Computed values

Compound, Space group, Case, Theory, Computed electronic band gap [eV], observed
Tl2PbPuS4, P2/m, -, HSE, 0.53, -
Sc5Sb3N, P6_3/mcm, -, r²SCAN, 0.00, -
C7H3ClN2O2, P-1, +0.8% uniaxial strain along [010], DD-RSH-CAM, 5.77, -
VTe2, P6_3mc, at 2 GPa, SOGGA11, 0.00, -
Ti6InGaO2, Amm2, -, GGA-PBEsol, 0.00, -
Ag2VBr6, C2/c, -, r2SCAN+U+rVV10, 0.51, -
MoSi3, Fddd, -, r²SCAN, 0.20, -
K2TeOF4, Cmcm, -, HSE, 6.46, -
Ac2P3N7, C2/c, -, HSE, 4.23, -
h-BN, P63/mmc, +3.6% uniaxial strain along [1-100], B3PW91, 5.62, "unstrained BN (hexagonal, P63/mmc): band gap 6.4 eV (approximate)"
CdHgC4N4SeS3, P1, -, HSE, 3.48, -
YbSe4Cl6, P-1, -, r2SCAN+rVV10, 0.00, -
MgAs2, I4122, +3.6% shear strain between [110] and [001], HSE, 1.49, -
Y2In3Ga3As8, P3m1, -, HSE, 0.60, -
AlN, Fm-3m, -2% biaxial strain in the (110) plane, QSGW, 6.94, unstrained AlN (P63mc): band gap 6.0 eV (direct)
LiLa2AgO2Se2, P-4m2, -, r²SCAN, 2.50, -
IrAlO4, Cmmm, -, r²SCAN, 0.00, -
Ti2AlRh, P4/mmm, -, GGA-PBEsol, 0.00, -
CsRb2ReO4, I-4, -, HSE, 3.34, -
Sr2YNbO6, C2/m, -, vdW-DF-cx, 3.28, "Sr2YNbO6 (P21/c): band gap 3.9 eV (powder, diffuse reflectance)"
Ag5Al3, P4/mmm, -, MS-B86bl, 0.00, -
LaGaZrO5, C2/c, -, r²SCAN, 4.80, -
Ru2Nb2C3, C2/m, -, BLYP, 0.00, -
NixCo1−xO (x = 0.625), Fm-3m, randomly mixed alloy, HSE, 3.80, -